Laboratory data

BH8C5NO (C2/c, Z = 8, 173 K, diffraction) by measurement -> volume of the conventional unit cell 1180 Å³
UB2 (AlB2 type, P6/mmm, Z = 1) by measurement -> volume of the conventional unit cell 34 Å³